Calculated properties

Compound	Symmetry	Functional	Remark	Result	expt.
1T-SnSe2	P-3m1	B3LYP	it relaxed far from the starting structure	volume 48 Å³ per atom	volume = 25.74 Å³/atom (diffraction)
MgBi4O8	P-1	r²SCAN	-	energy of formation -1.4 eV per atom	-
NaFeAmWO6	P21	r2SCAN+U	-	net moment 0.2 μB per atom	-
GdPaRu2	P4/mmm	r²SCAN	-	mean Bader basin volume (Gd) 18.0 Å³; mean Bader basin volume (Pa) 18.9 Å³; mean Bader basin volume (Ru) 22.3 Å³	-